Q: What does r2SCAN give for magnesium gallium telluride (MgGa2Te4) [I422, tetragonal] (at 2 GPa)?
A: The median optical transition energy is 3.293 eV.

Task: estimate the r2SCAN with spin–orbit coupling result for free holes in SrB2C2 [I4/mcm, tetragonal] (remark: The undoped crystal's own electrons and holes change the coefficient by 10 μV/K or more up to 10¹⁸ per cm³ at 600 K and up to 10¹⁹ at 900 K, and the second set's often at heavier doping and lower temperature too. Those values hang on the gap, and on giving electrons and holes the same relaxation time. r2SCAN usually makes a gap too narrow. HSE06 gives these bands a gap of 0.85 eV).
Answer: S (600 K, doping 1e+18 cm⁻³) 448 μV K⁻¹, S (600 K, doping 1e+19 cm⁻³) 482 μV K⁻¹, S (600 K, doping 1e+20 cm⁻³) 296 μV K⁻¹ and S (600 K, doping 1e+21 cm⁻³) 150 μV K⁻¹

Task: estimate the r2SCAN with HSE06 band edges result for F on Se's site in ZnBe2Se3 [Cc] (site 4a at 0.14 0.1 0.39).
Answer: zero-phonon line for electron capture in charge state 0 1.83 eV, Franck–Condon relaxation energy on electron trapping by the 0 charge state 1.09 eV, avg. phonon energy (e⁻ capture at q = 0) 22 meV, lower bound on the Huang–Rhys factor S for electron capture in charge state 0 49.0, configuration-coordinate crossing-point barrier for electron capture by the 0 charge state 0.12 eV and vertical emission energy for radiative electron capture by the 0 state 0.74 eV

Q: What does r2SCAN give for strontium tin vanadium oxide (SrSnV2O8) [C2/c, monoclinic] (at 600 K)?
A: The median MFP of heat-carrying phonons is 3.1 nm, the v_median of heat-carrying phonons is 2.5 km/s and the median τ of heat-carrying phonons is 1.2 ps.

Task: estimate the r2SCAN result for AlInSiS4 [I222, orthorhombic].
Answer: mean atomic volume 25.8 A^3/atom

Q: What does r2SCAN give for ordered Sn0.5Si0.5O2 [I-4, tetragonal] (at 2.5 GPa)?
A: The change in cell volume is -10.86 %.

Q: What does BEEF-vdW give for Ba2YInSe5 [Cmc21]?
A: The unit-cell parameter a is 4.328 Å, the lattice constant b is 19.238 Å and the unit-cell parameter c is 13.562 Å.
When Ba2YInSe5 (Cmc21) is measured, a = 4.252, b = 18.74, c = 13.271 Å (153 K, diffraction, on the paper's own axes).

Task: estimate the r2SCAN result for titanium gallium nitride (Ti6Ga2N) [P4/mmm, tetragonal].
Answer: site magnetic moment (max.) 0.67 Bohr magnetons, magnetization 0.00 T, abs(P(EF)) 0.00 % and energy change from FM to the most stable non-FM ordering -12 meV per magnetic atom

Q: What does PET-MAD-S 1.6 (machine-learned potential) give for KBe4As3 [P4/mmm]?
A: The Voigt–Reuss–Hill shear modulus is 34.48 GPa, the modulus of elasticity (Hill average) is 83.30 GPa, the elastic stiffness c11 is 144.3 GPa, the elastic stiffness c12 is 3.61 GPa, the elastic stiffness c13 is 19.06 GPa and the elastic stiffness c33 is 71.09 GPa.

Task: estimate the r2SCAN result for iron digermanide (FeGe2) [I4/mcm, tetragonal].
Answer: upper limit of the phonon spectrum 300 cm⁻¹, average phonon wavenumber 175 cm⁻¹, Debye temperature from the first moment of the phonon density of states 335 K, width of the widest forbidden frequency range between phonon bands 0 cm⁻¹, zero-point vibrational energy 32.5 meV/atom and constant-volume specific heat capacity at 298 K 0.349 J/(g K)

Task: estimate the r2SCAN result for Ba2Ca3Rh2 intermetallic [C2/m, monoclinic].
Answer: formation enthalpy -0.23 eV/atom

Q: What does PBEsol give for tantalum tin selenide (Ta2SnSe4) [Imm2, orthorhombic]?
A: The softest optical mode frequency at q = 0 (negative if unstable) is 40.88 cm⁻¹.

Q: What does r2SCAN+U give for MgNiTi2O6 [R3] (at 600 K)?
A: The intragranular κ_lat along the a axis (grain size 100 nm) is 4.1 W/(m K), the κL ∥ b (within one 100 nm grain) is 4.1 W/(m K) and the c-axis κph within one 100 nm crystallite is 3.9 W/(m K).

Task: estimate the r2SCAN+rVV10 result for thallium manganese vanadium telluride (Tl3Mn2VTe6) [C2/m, monoclinic].
Answer: mean atomic volume 28.2 A^3/atom

Q: What does r2SCAN+rVV10 give for ZrSe2 [I4/m]?
A: The principal component of the electric field gradient at the zirconium site is -2.80 ×10²¹ V/m², the asymmetry parameter of the electric field gradient at Zr is 0.99, the Zr quadrupolar coupling magnitude is 11.9 MHz and the Zr NQR frequency ν_NQR (highest line) is 3.16 MHz.

Task: estimate the r2SCAN+rVV10 result for Al5C3N(0001) covered by tetragonal PbTiO3(100).
Answer: ideal work of separation (W_sep) 1.77 J/m2, minimum interfacial distance 1.89 Å and dipole potential step across the interface -0.12 eV

Q: What does rVV10 give for HfSn2S2Se4 [P3m1, trigonal]?
A: The electron effective mass is 0.44 m_e.

Q: What does r2SCAN give for MgRh2Sb [I4/mmm]?
A: The mean atomic volume is 15.7 A^3/atom.

Q: What does HSE06 give for In3Ga3P4As2 [P3m1]?
A: The calculated minimum direct energy gap is 0.960 eV and the direction-averaged hole mass mh (harmonic mean) is 0.224 m_e.

Task: estimate the r2SCAN result for MgZrTi intermetallic [P4/nmm, tetragonal].
Answer: average Mg Bader charge 0.53 e and average Zr Bader charge -0.66 e

Q: What does r2SCAN+U and HSE06 give for strontium iron oxide (Sr2FeO3) [Immm, orthorhombic]?
A: The frequency of the most intense IR-active phonon is 327 cm⁻¹, the maximum IR mode intensity is 1052 km/mol, the summed IR intensity ΣI_IR is 3670 km/mol and the highest polar LO phonon frequency is 658 cm⁻¹.

Q: What does MS2 give for ordered In0.25Ga0.75Y [P4/mmm, tetragonal]?
A: The electronic density of states near the Fermi level (within about 0.2 eV) is 0.468 states/eV per atom.

Task: estimate the r2SCAN with HSE06 band edges result for phosphorus replacing nitrogen in yttrium carbodiimide (Y2(CN2)3) [R-3c, rhombohedral] (in equilibrium with the phases into which the crystal would decompose) (remark: further charges may be stable).
Answer: defect formation energy at the valence band maximum (q = -2) 12.35 eV, defect formation energy at the valence band maximum (q = -3) 17.63 eV and defect formation energy at the valence band maximum (q = -4) 22.40 eV

Task: estimate the r2SCAN result for ordered CaPt2Ga0.5Al1.5 [P-4m2, tetragonal].
Answer: plasma frequency 4.71 eV, √⟨v_F²⟩ 5.58 ×10⁵ m/s, electrical resistivity times electron MFP 13.4 ×10⁻¹⁶ Ω m², minimum plasma frequency 3.60 eV, plasma frequency along the direction where it is highest 5.17 eV and resistivity × MFP along the best axis 10.8 ×10⁻¹⁶ Ω m²

Task: estimate the r2SCAN result for platinum silver silicide (Pt2AgSi4) [R-3m, rhombohedral].
Answer: Pt 5d orbital occupancy per atom 8.9, occupied Pt 5d band center relative to the Fermi level -5.33 eV, Ag 4d orbital occupancy per atom 9.7, occupied Ag 4d band center relative to the Fermi level -5.07 eV, Si 3p orbital occupancy per atom 2.7 and occupied Si 3p band center relative to the Fermi level -4.40 eV

Q: What does r2SCAN give for Sc4ZnN3 [P63/mmc]?
A: The electronic density of states near the Fermi level (within about 0.4 eV) is 0.363 states/eV per atom.

Q: What does AM05 give for Mg2In3 intermetallic [R-3m, rhombohedral]?
A: The softest optical mode frequency at q = 0 (negative if unstable) is 42.20 cm⁻¹.

Q: What does r2SCAN+rVV10 give for the Cu(001)–molybdenum disilicide-type WSi2(101) interface?
A: The separation work is 3.25 J/m2, the metal–substrate work of adhesion Wa (not exceeding 2σ_metal) is 3.25 J/m2, the wetting angle is 53 ° and the separation between the metal and substrate slabs is 1.73 Å.

Q: What does HSE06 give for yttrium silver mercury fluoride (YAgHg2F8) [I422, tetragonal]?
A: The calculated smallest direct gap is 2.52 eV, the calculated SOC-corrected band gap is 2.41 eV and the calculated minimum direct band gap with spin-orbit coupling is 2.42 eV.

Q: What does EV93 give for aluminium niobate (AlNbO4) [F-43m, cubic] (remark: doubtful)?
A: The direction-averaged hole mass mh (harmonic mean) is 2.385 m_e.

Q: What does r2SCAN+rVV10 give for diphosphorus trisulfide (P2S3) [Pmn2_1, orthorhombic]?
A: The formation enthalpy is -0.17 eV/atom.
When P2S3 (phase not stated) is measured, the formation enthalpy is -19.2 kcal/mol (relative to white phosphorus).

Task: estimate the r2SCAN+D3(BJ)+SOC result for ordered In0.4Ga0.4Al0.2Sb [R3m, rhombohedral].
Answer: formation enthalpy -0.19 eV/atom